Calculations on alpha-B2Mo with r²SCAN yield a bulk modulus of 314 GPa. Experiment gives it a bulk modulus of 317 GPa (powder, synchrotron XRD in a diamond anvil cell to 32.1 GPa).

With r²SCAN+rVV10, we obtain for Cd4Li8PbSn3Te16 (space group Pm) a bulk modulus of 27 GPa.

With r²SCAN, we obtain for Cs2HfMo3O12 (space group C2/c) a bulk modulus of 25 GPa.

Calculations on InPtSb (space group F-43m) with r²SCAN+rVV10 yield a bulk modulus of 112 GPa.

With PBEsol, we obtain for Al3MgSr (space group I-4m2) a bulk modulus of 51 GPa.

Calculations on BiCaFSe2 (space group P4/nmm) with r²SCAN+rVV10 yield a bulk modulus of 57 GPa.

With MACE-MPA-0 (machine-learned potential), we obtain for InLaN3Sc (space group P2/m) a bulk modulus of 134 GPa.

With r²SCAN, we obtain for CoCuY2 (space group Amm2) a bulk modulus of 67 GPa.

Calculations on GaInO6W (space group P-31c) with PET-OMat-S+D3(BJ) (machine-learned potential) yield a bulk modulus of 162 GPa.

With r²SCAN, we obtain for LuMn6Sn6 (space group P6/mmm) a bulk modulus of 65 GPa.

With PBEsol, we obtain for infinite-layer LaNiO2 a bulk modulus of 166 GPa.

Calculations on CaPd2Si2 (space group P4/nmm) with r²SCAN yield a bulk modulus of 114 GPa.